## Re₅RuN₂ (Pmc2₁)
r²SCAN results
incompressibility: 408 GPa

## BeZnGe₂As₄ (I4̄2m)
r²SCAN results
pressure derivative of the band gap: 33.5 meV/GPa
computed slope of E_g versus the natural logarithm of volume: -2.47 eV
computed change in the smallest direct energy gap per unit volumetric strain: -3.50 eV
bulk modulus: 73.7 GPa

## Mn5Ge, (100) film, about 7 Å thick, with Cu for the outermost Mn
HSE results
computed bandgap energy: 0.00 eV

## Sr₂InF₇ (P2₁/c)
HSE results
computed minimum direct band gap: 7.48 eV
computed E_g^SOC: 7.48 eV

## Ta₂RhPt₆ (C2/m)
r²SCAN results
total DOS at the Fermi energy calculated with SOC: 0.50 per eV per atom
cohesive energy E_c including the spin-orbit interaction: 6.33 eV per atom

## La3Cu2Al4 (C2/m)
r²SCAN results
La 5d electron count per atom (filled states): 2.3
centroid of the occupied La 5d PDOS (E_F = 0): -1.90 eV
La 4f electron count per atom (filled states): 0.1
centroid of the occupied La 4f PDOS (E_F = 0): -1.34 eV
Cu 3d electron count per atom (filled states): 9.7
centroid of the occupied Cu 3d PDOS (E_F = 0): -3.25 eV

## Rb₂MgO₂ (Ibam)
r2SCAN+rVV10 results
formation enthalpy: -1.89 eV per atom

## Cr₄OF₁₁ (P1̄)
r2SCAN+U results
magnetisation μ_0M: 0.70 T

## K₂SeCl₄ (I4/mmm)
r2SCAN+rVV10 results
density of states effective mass for electrons: 3.3 m0
CB effective density of states at 300 K: 1.5e+20 cm⁻³
energy separation to the next conduction band: 0.67 eV
effective hole mass: 8.6 m0
valence-band density-of-states effective mass: 15 m0
effective density of states in the valence band at 300 K: 1.4e+21 cm⁻³

## Fe₂PdPt₈ (C2/m)
r²SCAN results
g(E_F): 0.75 per eV per atom

## C₂H₄NaO₆P (P2/c)
r2SCAN+rVV10 results
conduction-band effective mass: 5.40 m0

## RhCoCu2Al6 (P3m1), neutral Co-on-Al antisite (next to 6 Al, 4 Cu and 1 Rh), 30-atom cell, from the pure elements
HSE results
remark: doubtful: it includes the strain energy of another functional's geometry
formation energy E_f: 0.54 eV

## Cu2ZnSnTe2Se2 (C2), electrons
HSE06+SOC results
maximum S²σ/τ at 300 K: 4.4 ×10¹⁰ W/(m K² s)
maximum S²σ/τ at 600 K: 13 ×10¹⁰ W/(m K² s)
maximum S²σ/τ at 900 K: 23 ×10¹⁰ W/(m K² s)

## Zr₂Hf₂C₃N (R3̄m)
SevenNet-l3i5 (machine-learned potential) results
formation enthalpy: -1.18 eV per atom

## AlB2-type MnB2 (P6/mmm)
r²SCAN results
α_V/3 at 300 K: 8.2 ppm/K
mean α_L (300–1000 K): 10.3 ppm/K
direction-averaged linear thermal expansivity at 300 K from a full quasi-harmonic calculation: 8.5 ppm/K
thermodynamic Gruneisen parameter (300 K): 1.29
(∂P/∂T)_V at 300 K: 4.4 MPa/K
relative volume increase due to zero-point motion: 1.05 % of volume
lab value: linear thermal expansion coefficient = 5.1 10⁻⁶/K (in the basal plane, 300 K, high-temperature X-ray powder diffraction)

## RbZnPO₄ (P2₁)
r²SCAN results
remark: signs depend on the cell's orientation
piezoelectric polarisation per unit strain, e34: -0.08 C/m²
piezoelectric polarisation per unit strain, e36: 0.00 C/m²